| crystal | space group | case | method | remark | result | measured |
|---|---|---|---|---|---|---|
| F$_{3}$Mn$_{8}$O$_{13}$ | No. 6 | - | r²SCAN+U shifted to the HSE06 gap | - | refractive index at 589 nm (at 38° from a) 1.76; refractive index at 589 nm (along b) 2.60; refractive index at 589 nm (at 42° from c) 2.82 | - |
| Ba2MgBiSb | Cmc21 | at 600 K | r²SCAN+rVV10 | - | lattice thermal conductivity (a) 1.0 W/(m K); lattice thermal conductivity (b) 0.59 W/(m K); lattice thermal conductivity (c) 0.76 W/(m K) | - |
| MgCd2HgTe4 | P3m1 | - | PBEsol | - | hole mass (harmonic mean over directions) 0.116 m_e; shear modulus (Hill average) 12.97 GPa; Young's modulus (Hill average) 35.09 GPa; elastic constant C11 58.81 GPa; elastic constant C12 33.61 GPa | - |
| scandium zirconium nickel silicide Sc$_{2}$ZrNi$_{4}$Si$_{4}$ | No. 71 | - | r2SCAN | - | shear modulus 110 GPa; Young's modulus 268 GPa | - |
| yttrium nickel boride Y$_{3}$Ni$_{2}$B$_{6}$ | No. 71 | - | PBEsol with the coupling to phonons | - | Sommerfeld coefficient γ 13.70 mJ/(mol K²) | - |
| Na3La3PaS8 | R-3m | - | r²SCAN+rVV10 | - | nearest neighbours (Pa–S) 2.74 Å; nearest neighbours (La–S) 2.88 Å; nearest neighbours (Na–S) 2.95 Å | - |
| orthorhombic Hf$_{3}$AlN(001)/tetragonal AlGaAs$_{2}$(112) [zincblende (110)] junction | - | - | r²SCAN+rVV10 | - | shortest distance across 2.61 Å; interface dipole -0.517 eV | - |
| AgSe3I | Pmna | - | r²SCAN+rVV10 | - | energy above hull 0.0 meV/atom; cohesive energy 2.66 eV/atom; density 5.50 g/cm³; formation energy with spin-orbit coupling -0.112 eV/atom | - |
| I4/mmm Pa(110) on P63/mmc Sm(0001) | - | - | r²SCAN+rVV10 | - | work of separation 2.43 J/m²; shortest distance across 3.10 Å; contact potential 0.37 eV | - |
| sodium lithium titanium selenide NaLi$_{3}$TiSe$_{4}$ | No. 215 | - | r²SCAN+SOC | - | valence spin splitting 0.00 meV; valence spin splitting coefficient α 0.07 eV Å; conduction spin splitting 0.00 meV | - |
| MgMn$_{2}$O$_{4}$ (magnesium manganite) | No. 74 | - | r²SCAN+U | - | rms displacement along one axis at 298 K (Mg) 0.071 Å; rms displacement along one axis at 298 K (Mn) 0.066 Å; rms displacement along one axis at 298 K (O) 0.072 Å | - |
| dysprosium thulium nitride Dy$_{2}$TmN$_{3}$ | No. 164 | - | r2SCAN | - | formation energy -2.04 eV/atom | - |
| scandium zirconium phosphide ScZrP$_{2}$ | No. 166 | V$_{\mathrm{Zr}}^{0}$, 52-atom cell, μ$_{i}$ = μ$_{i}$(pure element) | optB88-vdW | doubtful: it includes the strain energy of another functional's geometry | formation energy 3.86 eV | - |
| yttrium gallium vanadium oxide Y$_{3}$Ga$_{3}$V$_{2}$O$_{12}$ | No. 15 | - | r²SCAN+U | - | energy above hull 0.0 meV/atom; density 5.44 g/cm³ | - |
| C$_{16}$H$_{11}$ClN$_{2}$OS$_{2}$ | No. 2 | - | r²SCAN+rVV10 | - | electron mass (at 11° from a) 4.0 m_e; electron mass (at 10° from [111]) 11 m_e; electron mass (at 19° from [11−1]) 38 m_e | - |
| rock-salt NbN(100)/orthorhombic YCuS$_{2}$(100) junction | - | - | r²SCAN+rVV10 | - | shortest distance across 2.42 Å; interface dipole -1.16 eV | - |
| GeIn$_{2}$O$_{6}$Zn | No. 146 | - | r2SCAN | - | electron effective mass 0.21 m_e | - |
| intermetallic La$_{4}$NiSn$_{2}$ | No. 11 | - | r2SCAN | - | volume 31.4 Å³/atom | - |
| orthorhombic platinum monogermanide | - | - | PBEsol | - | formation energy -0.51 eV/atom | formation enthalpy = -91 kJ/mol, or -0.47 eV per atom (by direct synthesis calorimetry) |
| C$_{16}$H$_{18}$N$_{2}$Zn | No. 2 | - | r²SCAN+rVV10 | - | mean Bader basin volume (N) 13.6 Å³; mean Bader basin volume (H) 6.8 Å³; mean Bader basin volume (Zn) 13.9 Å³; mean Bader basin volume (C) 11.1 Å³ | - |
| CaNi2O3(O2) | Pmmn | (001) surface, ending in 2 O over Ca and O, from the bulk band edges | HSE06 | - | surface ionization energy 7.69 eV | - |
| Sr3CrSb2O9 | P-3m1 | - | r²SCAN+U | - | electrons per atom (filled shells, Cr 3d) 4.1; band centre from the Fermi level (filled shells, Cr 3d) -3.92 eV; electrons per atom (filled shells, Sb 5s) 0.8; band centre from the Fermi level (filled shells, Sb 5s) -9.61 eV; electrons per atom (filled shells, Sb 5p) 1.1; band centre from the Fermi level (filled shells, Sb 5p) -7.72 eV | - |
| SrAl2Si2O8 | C2/c | holes | HSE06+SOC | The holes are so heavy that they may hop rather than move in bands, which the calculation assumes | Seebeck coefficient at 600 K (doping 1e+18 per cm³) 777 μV/K; Seebeck coefficient at 600 K (doping 1e+19 per cm³) 579 μV/K; Seebeck coefficient at 600 K (doping 1e+20 per cm³) 380 μV/K; Seebeck coefficient at 600 K (doping 1e+21 per cm³) 180 μV/K | - |
| Yb3Ir3Ga8 | Immm | - | r2SCAN | - | hydrostatic bulk modulus 97.7 GPa | - |
| barium yttrium gallium sulfide Ba$_{2}$YGaS$_{5}$ | No. 36 | - | r²SCAN+rVV10 and r²SCAN | - | strongest infrared line 195 cm-1; strongest infrared line's intensity 522 km/mol; total infrared intensity 3449 km/mol; highest polar longitudinal frequency 395 cm-1 | - |
| hafnium cobalt silicide HfCoSi | No. 62 | Pd$_{\mathrm{Co}}$, site fraction 1/8 | r²SCAN+rVV10 | - | substitution energy -0.17 eV | - |
| GeMg$_{6}$O$_{8}$ | No. 225 | - | PBEsol | - | static dielectric constant 9.0 | - |
| ZnSe | P63/mmc | - | r2SCAN | - | density 6.312 g/cm³; mean distance to the nearest neighbour 2.668 Å; lattice constant a 3.783 Å; lattice constant c 6.129 Å; shortest distance from Zn to another atom 2.668 Å | ZnSe (F-43m): density = 5.266 g/cm³ |
| In$_{2}$Se$_{2}$Te | No. 109 | holes in the valence band | r²SCAN+SOC | - | highest power factor over relaxation time (with a coefficient of at least 100 microvolt per K, 300 K) 2.6 ×10¹⁰ W/(m K² s) | - |
| zirconium molybdenum oxide ZrMoO$_{4}$ | No. 141 | - | r²SCAN+U shifted to the HSE06 gap | - | refractive index at 589 nm (across c) 2.52; refractive index at 589 nm (along c) 2.53 | - |
| chalcopyrite copper gallium telluride | No. 122 | holes in the valence band | r²SCAN+SOC | The undoped crystal's own electrons and holes change the coefficient by 10 μV/K or more up to 10¹⁹ per cm³ at 900 K, and the second set's often at heavier doping and lower temperature too. Those values hang on the gap, and on giving electrons and holes the same relaxation time. r2SCAN usually makes a gap too narrow. HSE06 gives these bands a gap of 1.18 eV | highest power factor over relaxation time (300 K) 5.0 ×10¹⁰ W/(m K² s); highest power factor over relaxation time (600 K) 18 ×10¹⁰ W/(m K² s); highest power factor over relaxation time (900 K) 38 ×10¹⁰ W/(m K² s) | - |
| triclinic HfZrO$_{4}$(101) [baddeleyite (-101)] on a cubic SrF$_{2}$(110) substrate | - | - | r²SCAN+rVV10 with HSE06 band edges | - | valence offset (film less substrate) 3.11 eV; conduction offset (film less substrate) -0.59 eV | - |